Calculations on Hf5Al2C3 [R-3m, No. 166] with r2SCAN meta-GGA yield a V(300 K) of 15.90 Å³ per atom, a density ρ at T = 300 K of 10.26 g/cm³, a static bulk modulus B_0 of 155 GPa, a 0 K bulk modulus of 152 GPa, a 300 K bulk modulus of 150 GPa and an isobaric heat capacity at 300 K of 209 J/(mol K).
Calculations on Ti2ON [R-3m] with r2SCAN, harmonic, at constant volume yield a constant-volume heat capacity at 298 K (r2SCAN, harmonic approximation) of 76.0 J/(mol K).
Calculations on LaYTeS [R3m, No. 160] with r2SCAN+rVV10 yield a distance to the convex hull of 53 meV atom⁻¹, a cohesive energy of 5.56 eV per atom, a density of states at the Fermi energy of 0.14 per eV per atom, a γ_band of 1.32 mJ/(mol K²), a theoretical density of 5.95 g/cm³ and a ΔH_f (incl. SOC) of -2.019 eV per atom.
Calculations on YbAuAs [P63/mmc] with r2SCAN meta-GGA yield a distance to the convex hull of 17 meV atom⁻¹, a cohesive energy of 3.75 eV per atom, a density of states at the Fermi energy of 0.14 per eV per atom, a γ_band of 0.99 mJ/(mol K²), a theoretical density of 11.35 g/cm³ and a ΔH_f (incl. SOC) of -0.972 eV per atom.
Calculations on AuGaTe2 [Pna2_1, No. 33] with r2SCAN+rVV10 yield a distance to the convex hull of 43 meV atom⁻¹, a cohesive energy of 3.18 eV per atom, a density of states at the Fermi energy of 0.002 per eV per atom, a γ_band of 0.016 mJ/(mol K²), a theoretical density of 7.34 g/cm³ and a ΔH_f (incl. SOC) of -0.203 eV per atom.
With r2SCAN meta-GGA, we obtain for kotulskite (PdTe) [P6_3/mmc, No. 194] a superconducting pairing gap of 0.63 meV, a relative spread of the superconducting gap of 37 %, a superconducting London penetration depth of 46 nm, a coherence length ξ of 110 nm, an electronic specific heat coefficient γ including electron-phonon enhancement of 6.2 mJ/(K² mol of formula units) and a N(E_F) for both spins of 0.73 per eV per atom. When it is measured, the Sommerfeld coefficient is 6.3 mJ/(mol K²) (below 10 K, from the heat capacity, on a polycrystal).
Calculations on NiRhGe [Pnma, No. 62] with r2SCAN meta-GGA yield a distance to the convex hull of 0.0 meV atom⁻¹, a cohesive energy of 5.08 eV per atom, a density of states at the Fermi energy of 0.67 per eV per atom, a γ_band of 4.77 mJ/(mol K²) and a theoretical density of 10.13 g/cm³.
Calculations on B2 IrAl [Pm-3m] with r2SCAN meta-GGA yield a constant-volume heat capacity at 50 K of 9.2 J/(mol K), a constant-volume heat capacity at 100 K of 23.6 J/(mol K), a constant-volume heat capacity at 200 K of 39.0 J/(mol K), a constant-volume heat capacity at 298 K of 44.2 J/(mol K), a constant-volume heat capacity at 600 K of 48.4 J/(mol K) and a constant-volume heat capacity at 1000 K of 49.4 J/(mol K).
Calculations on Mn2Ni5Ga [I4/mmm, No. 139] with r2SCAN meta-GGA yield a distance to the convex hull of 35 meV atom⁻¹, a cohesive energy of 4.33 eV per atom, a density of states at the Fermi energy of 0.55 per eV per atom, a γ_band of 10.40 mJ/(mol K²) and a theoretical density of 8.57 g/cm³.
With r2SCAN meta-GGA, we obtain for Ti4Co [I4/m, No. 87] a distance to the convex hull of 48 meV atom⁻¹, a cohesive energy of 4.81 eV per atom, a density of states at the Fermi energy of 1.17 per eV per atom, a γ_band of 13.75 mJ/(mol K²) and a theoretical density of 5.36 g/cm³.
Calculations on La2Zn15In2 [R-3m] with r2SCAN meta-GGA yield a distance to the convex hull of 46 meV atom⁻¹, a cohesive energy of 2.10 eV per atom, a density of states at the Fermi energy of 0.21 per eV per atom, a γ_band of 9.7 mJ/(mol K²) and a theoretical density of 7.56 g/cm³.
Calculations on Mn4Sb3As [P-6m2] with r2SCAN, quasi-harmonic to first order, at constant pressure, with the electrons' part, if any yield a heat capacity at constant pressure at 300 K (r2SCAN) of 199.2 J/(mol K).